{"compound": "MgO (magnesium monoxide)", "method": "PET-OMAD-S (machine-learned potential)", "coefficient of linear expansion at 300 K averaged over the three principal axes [ppm/°C]": 10.94, "thermodynamic Grüneisen parameter γth at 300 K": 1.603, "heat capacity Cp at 300 K [J/(mol K)]": 37.92, "entropy at 298.15 K [J/(mol K)]": 27.68, "lab value": "linear thermal expansion coefficient 13.5 10⁻⁶/K (mean value), Grüneisen parameter 1.53, heat capacity 37.8 J/(mol K), standard entropy 6.44 cal/(mol K) (periclase, 298 K)"}
{"compound": "Zr3ScRu4", "space_group": "Im-3m", "method": "DFT (PBEsol)", "coefficient of linear expansion at 300 K averaged over the three principal axes [ppm/°C]": 6.743, "thermodynamic Grüneisen parameter γth at 300 K": 1.637, "heat capacity Cp at 300 K [J/(mol K)]": 190.72, "entropy at 298.15 K [J/(mol K)]": 247.44}
{"compound": "ordered Sc₀.₅In₀.₅N", "space_group": "P4/mmm", "method": "DFT (PBE)", "coefficient of linear expansion at 300 K averaged over the three principal axes [ppm/°C]": 11.30, "thermodynamic Grüneisen parameter γth at 300 K": 2.165, "heat capacity Cp at 300 K [J/(mol K)]": 42.14, "entropy at 298.15 K [J/(mol K)]": 43.20}
{"compound": "NaCl-type strontium monoxide (SrO)", "method": "DFT (LDA)", "coefficient of linear expansion at 300 K averaged over the three principal axes [ppm/°C]": 11.23, "thermodynamic Grüneisen parameter γth at 300 K": 1.553, "heat capacity Cp at 300 K [J/(mol K)]": 45.28, "entropy at 298.15 K [J/(mol K)]": 53.06, "lab value": "linear thermal expansion coefficient 13.5 10⁻⁶/K (NaCl type), Grüneisen parameter 1.694 (rock salt, 298 K, thermodynamic, from expansion, bulk modulus and heat capacity), heat capacity 45 J/(mol K) (298.15 K, evaluated compilation), standard entropy 54.9 J/(mol K) (298 K)"}
{"compound": "AlB2-type scandium diboride (ScB2)", "method": "DFT (PBEsol)", "coefficient of linear expansion at 300 K averaged over the three principal axes [ppm/°C]": 5.657, "thermodynamic Grüneisen parameter γth at 300 K": 1.242, "heat capacity Cp at 300 K [J/(mol K)]": 48.81, "entropy at 298.15 K [J/(mol K)]": 33.12, "lab value": "linear thermal expansion coefficient 7.1 10⁻⁶/K (293 to 873 K, average over directions)"}
{"compound": "Mo (molybdenum)", "system": "at 5 GPa", "method": "DFT (PBE)", "coefficient of linear expansion at 300 K averaged over the three principal axes [ppm/°C]": 4.869, "thermodynamic Grüneisen parameter γth at 300 K": 1.628, "heat capacity Cp at 300 K [J/(mol K)]": 23.81, "entropy at 298.15 K [J/(mol K)]": 28.83, "lab value": "Mo (Im-3m) at ambient pressure: linear thermal expansion coefficient 4.8 10⁻⁶/K (293 to 373 K), standard entropy 28.66 J/(mol K) (298 K); Mo (bcc, Im-3m) at ambient pressure: Grüneisen parameter 1.57 (298 K, from expansion, compressibility and heat capacity), heat capacity 23.7 J/(mol K)"}
{"compound": "D022 VAl3", "space_group": "I4/mmm", "method": "PET-OMAD-S (machine-learned potential)", "coefficient of linear expansion at 300 K averaged over the three principal axes [ppm/°C]": 12.43, "thermodynamic Grüneisen parameter γth at 300 K": 1.729, "heat capacity Cp at 300 K [J/(mol K)]": 88.04, "entropy at 298.15 K [J/(mol K)]": 84.96}
{"compound": "B2 HgLu", "method": "PET-OMAD-S (machine-learned potential)", "coefficient of linear expansion at 300 K averaged over the three principal axes [ppm/°C]": 17.17, "thermodynamic Grüneisen parameter γth at 300 K": 2.192, "heat capacity Cp at 300 K [J/(mol K)]": 51.06, "entropy at 298.15 K [J/(mol K)]": 107.60}